At the r2SCAN level, AgAl3Bi2Se2 in P-4m2 shows a volume of 28.3 Å³/atom.

According to r2SCAN, FeNi4Rh in Amm2 has a nearest neighbours (Ni–Ni) of 2.49 Å, a nearest neighbours (Fe–Ni) of 2.50 Å and a nearest neighbours (Ni–Rh) of 2.51 Å.

At the r2SCAN level, RbIrWO6 in Imma shows a formation energy of -1.72 eV/atom.

According to r²SCAN+rVV10, CsYbS2 in R-3m has a rms displacement at 298 K (Cs, c) of 0.113 Å, a rms displacement at 298 K (Cs, perpendicular to c) of 0.131 Å, a rms displacement at 298 K (Yb, c) of 0.092 Å, a rms displacement at 298 K (Yb, perpendicular to c) of 0.082 Å, a rms displacement at 298 K (S, c) of 0.095 Å and a rms displacement at 298 K (S, perpendicular to c) of 0.092 Å.

At the r²SCAN+rVV10 level, K3As2Br9 in P-3m1 shows a distance to the next valence band of 0.60 eV.

At the r²SCAN+rVV10 level, a TaSe3(10-1)/CaZn2As2(0001) junction shows a shortest distance across of 2.64 Å and an interface dipole of 0.563 eV.

At the r²SCAN+SOC level, K2Pd(SO4)2 in P-1 shows a valence spin splitting of 0.00 meV, a valence spin splitting coefficient α of 0.00 eV Å, a conduction spin splitting of 0.00 meV and a conduction spin splitting coefficient α of 0.00 eV Å.

At the r2SCAN level, YbHfRh2 in P4/mmm shows a states at the Fermi level of 1.29 per eV per atom.

At the r²SCAN+rVV10 level, Cu2CdGeTeSe3 (20-1) in Cm (top layer Se, then 2 Cu) shows a work function of 5.51 eV.

According to r²SCAN+rVV10, Cs2PbYbCl6 in Fm-3m has an electrons per atom (filled shells, Cs 5p) of 6.0, a band centre from the valence band top (filled shells, Cs 5p) of -10.76 eV, an electrons per atom (filled shells, Pb 6s) of 1.9, a band centre from the valence band top (filled shells, Pb 6s) of -9.45 eV, an electrons per atom (filled shells, Pb 6p) of 1.0 and a band centre from the valence band top (filled shells, Pb 6p) of -6.77 eV.

At the r2SCAN level, K2ZnSi in Cmcm shows an elastic constant (C44) of 21.8 GPa, an elastic constant (C55) of 7.3 GPa and an elastic constant (C66) of 4.6 GPa.

According to optB86b-vdW, Mg7Si4O14(OH)2 in C2 (remark: in the model cell's axes, which needn't be the real crystal's) has an elastic constant C11 of 252 GPa, an elastic constant C12 of 64.9 GPa, an elastic constant C13 of 85.5 GPa, an elastic constant C33 of 273 GPa, an elastic constant C44 of 87.2 GPa and an elastic constant C66 of 82.1 GPa.

According to rVV10, YHBrI in P6_3mc (under uniaxial strain of -1% in the [0001] direction) has an energy relative to the unstrained cell of 0.280 meV/atom and a uniaxial stress, positive in tension of -0.372 GPa.

According to r2SCAN, hexagonal zirconium monoxide (under uniaxial strain of +1.6% in the [1-100] direction) has a volume of 13.0 Å³/atom. When unstrained ZrO (Fm-3m) is measured, the volume is 12.33 Å³/atom (diffraction).

According to r2SCAN, CaAu4Cd2 in I4/mmm has a bulk modulus of 95 GPa.

At the r2SCAN level, Mn5Co6Ge in Immm shows a formation energy of -0.20 eV/atom.

According to HSE06 with independent particles, HfOS in P213 (wavelength: 193) has an absorption coefficient at 193 nm on HSE06's bands of 111.17 per μm, an electronic permittivity by independent particles on HSE06's bands of 5.96 and a Abbe number on HSE06's bands of 23.4.

At the r2SCAN level, NbCoGa5 in P4/mmm shows a resistivity times mean free path along worst axis of 27.2 ×10⁻¹⁶ Ω m².

At the r²SCAN+rVV10 level, a SrGa4O7(110)/RbSmS2(0001) junction shows a work of separation of 0.24 J/m², a shortest distance across of 2.84 Å and an interface dipole of 1.17 eV.

At the r²SCAN+SOC level, Nb3Fe8Sn in P3m1 shows a magnetic anisotropy constant of -0.24 MJ/m³, a magnetic anisotropy energy of -0.032 meV per magnetic atom and a spin magnetisation of 1.21 T.

According to r2SCAN, Ta2NiAu in P4mm has a formation energy of -0.16 eV/atom.

According to HSEsol, PbBiO2Cl in Cmcm has a formation energy of -1.29 eV/atom.

At the r2SCAN level, Ga2MoO6 in P2/c shows a calculated least direct gap of 2.24 eV.

According to HSE06, Ca2AgGa in P4/mmm has a density of states within about 0.2 eV of the Fermi level of 0.499 states/eV per atom.

According to r²SCAN+rVV10, a LaGa2(0001)/monoclinic HfZrO4(001) [ferroelectric hafnia (100)] junction has a shortest distance across of 2.26 Å and an interface dipole of -0.48 eV.

According to r2SCAN, Sc2PdGe3 in Cm (remark: metallic, and in good metals electrons carry most of the heat) has a bulk over shear modulus of 3.57, a longitudinal sound speed of 4.62 km/s, a transverse sound speed of 2.09 km/s, a mean sound speed of 2.35 km/s, a Debye temperature of 268 K and a minimum lattice thermal conductivity of 0.72 W/(m K).

According to r2SCAN, GaAlO3 in Pna2_1 has a calculated band gap of 4.35 eV. Experimentally, GaAlO3 (alloy, R-3c) has a band gap of 6.45 eV (film, XPS energy-loss onset).

According to r²SCANh, Na2MgMn2P2F2 in Cmce has a band gap by r2SCANh of 1.63 eV and an excess of the least direct gap over the band gap by r2SCANh of 0.00 eV.

According to PBEsol, YPd6Sb in P4/mmm has a lowest optical phonon at the zone centre (negative if imaginary) of 66.36 cm⁻¹, a resistivity from phonons at 300 K (in the basal plane) of 31.79 μΩ cm, a resistivity from phonons at 300 K (along c) of 42.25 μΩ cm, an electron-phonon coupling constant λ of 0.298 and an electrons' mean free path at 300 K of 7.712 nm.

According to HSE06, the Si_Ga defect in CuHg2GaS4 in I-4 has a transition level above valence band (+1/0) of 0.98 eV and a transition level below conduction band (+1/0) of 0.00 eV.

According to HSE06, Ni substituting for Pt in fluorite-type PtSn2 in Fm-3m (1 in 8) has a substitution energy of 1.12 eV.

At the r²SCAN+rVV10 level, Rb3BiNp2Se6 in C2/m shows an energy above hull of 0.0 meV/atom, a cohesive energy of 4.09 eV/atom, a density of 6.12 g/cm³ and a formation energy with spin-orbit coupling of -1.441 eV/atom.